Calculated properties

[r²SCAN] monoclinic Ag2 Ba7 Sr2 (Cm, #8): electrons outside the atoms per formula unit = 0.06
[r²SCAN] tetragonal Fe1 Ge3 Pr1 (I4mm, #107): volume = 18.9 Å³/atom
[HSE] BaGa2GeSe6 (C2/c): calculated least direct gap = 2.28 eV, calculated band gap with spin-orbit coupling = 2.28 eV [lab value: BaGa2GeSe6 (R3): band gap = 2.81 eV; BaGa2GeSe6 (alloy, R3): band gap = 2.22 eV]
[r²SCAN] cubic Bi1 Pd1 Se1 (P2_13, #198): colour CIELAB (L*) = 76, colour CIELAB (a*) = 3, colour CIELAB (b*) = -1, colour CIELAB (C*) = 3
[r²SCAN+rVV10] single-layer ZrSe2 in contact with HfN(100): unrelaxed work of separation = 1.886 J/m², spacing = 2.725 Å, work function of the contact = 2.293 eV, change of vacuum level on adding the sheet = 2.659 eV
[r²SCAN] tetragonal Ge2 Sb2 Ta1 Ti1 (P4mm, #99): nearest neighbours (Ge–Ge) = 2.63 Å, nearest neighbours (Ti–Ge) = 2.74 Å, nearest neighbours (Ta–Ge) = 2.75 Å, nearest neighbours (Ti–Sb) = 2.85 Å, nearest neighbours (Ta–Sb) = 2.88 Å
[HSE06 + SOC] Mg0.625Cd0.375Se/Mg0.6875Zn0.3125Se heterojunction grown on InP(001): electron barrier from the first layer into the second = 0.346 eV, hole barrier from the first layer into the second = 0.087 eV, calculated first layer's gap = 2.562 eV, calculated second layer's gap = 2.995 eV
[HSE] monoclinic HfO2 (P21/c), N on O's site next to a vacancy of O (remark: the host may rearrange around N_O–v_O(+7); N_O–v_O(+7) may not be converged; N_O–v_O(+6) may not be converged): transition level above valence band (+7/+6) = 0.25 eV, transition level below conduction band (+7/+6) = 5.44 eV
[r²SCAN+rVV10] monoclinic Ag1 Cu1 In2 Se2 Te2 (C2, #5): electron density of states mass = 0.044 m_e, effective density of conduction states at 300 K = 2.3e+17 per cm³, distance to the next conduction band = 1.70 eV, hole mass = 0.67 m_e, hole density of states mass = 1.1 m_e, effective density of valence states at 300 K = 3e+19 per cm³
[SevenNet-l3i5 (machine-learned potential)] tetragonal In1 Ni2 Sn1 (P4/mmm, #123): shear modulus (Hill average) = 7.28 GPa, Young's modulus (Hill average) = 21.33 GPa, elastic constant C11 = 115.9 GPa, elastic constant C12 = 88.09 GPa, elastic constant C13 = 101.6 GPa, elastic constant C33 = 115.6 GPa
[HSE] Cl2 N2 S3, nanosheet: calculated widest gap near the Fermi level = 3.035 eV, calculated gap between filled and empty levels = 3.035 eV
[r²SCAN] tetragonal Ir1 Ni2 Pt1 Rh4 (P4/mmm, #123): colour CIELAB (L*) = 90, colour CIELAB (a*) = -1, colour CIELAB (b*) = 3, colour CIELAB (C*) = 3
[HSE] Ba2ZnGe2O7 (P-421m), Ge on Zn's site (remark: further charges may be stable): transition level above valence band (+2/0) = 3.55 eV, transition level below conduction band (+2/0) = 1.49 eV
[r²SCAN+rVV10] In0.244Al0.756As (F-43m), random alloy: mixing energy = 7.8 meV/atom, interaction parameter = 0.084 eV per shared site, density = 4.29 g/cm³, volume above Vegard's law = -0.3 %
[MACE-MPA-0+D3(BJ) (machine-learned potential)] trigonal S2 Se4 Sn2 Ti1 (P-3m1, #164): volume = 23.2 Å³/atom
[SevenNet-0 (machine-learned potential)] monoclinic As5 S1 Y6 (C2/m, #12): volume = 24.3 Å³/atom
[r²SCAN] rhombohedral Mg8 Na1 Sr3 (R3m, #160): formation energy = -0.06 eV/atom
[GGA-PBEsol] Ca2CdS3 (Immm) (remark: doubtful): mean electronic relative permittivity = 6.678, long-wavelength refractive index (mean over directions) = 2.584
[GGA-PBEsol] cubic Mn1 Ni2 Sb1 (Pm-3m, #221): magnetic moment = 1.06 μB/atom [lab value: Mn1 Ni2 Sb1 (L2_1, Fm-3m): saturation moment per atom = 0.88 μB]
[r²SCAN+rVV10] hexagonal Ag2 As1 Bi1 Sr2 (P-6m2, #187): formation energy = -0.78 eV/atom
[HSE06 on a learned potential's paths] tetragonal Ba4 S5 Sn1 (I4, #79), barium diffusion via vacancies, ion charge: 2, path: the easiest: migration barrier = 1.20 eV
[r²SCAN+rVV10] monoclinic Cl3 Ir2 La6 Ru1 (C2/m, #12): interband ε2 (0.5 eV) = 20, interband ε2 (0.75 eV) = 22, interband ε2 (1 eV) = 12, interband ε2 (1.25 eV) = 5.8, interband ε2 (1.5 eV) = 6.3, interband ε2 (2 eV) = 8.9
[r²SCAN+rVV10 and r²SCAN] monoclinic La4 N2 S1 Te2 (C2/m, #12): strongest infrared line = 475 cm-1, strongest infrared line's intensity = 3598 km/mol, total infrared intensity = 9658 km/mol, highest polar longitudinal frequency = 576 cm-1
[r²SCAN] monoclinic Cu2 Ga5 Mg4 (P2/m, #10) (remark: metallic, and in good metals electrons carry most of the heat): bulk over shear modulus = 2.13, longitudinal sound speed = 4.58 km/s, transverse sound speed = 2.46 km/s, mean sound speed = 2.75 km/s, Debye temperature = 319 K, minimum lattice thermal conductivity = 0.80 W/(m K)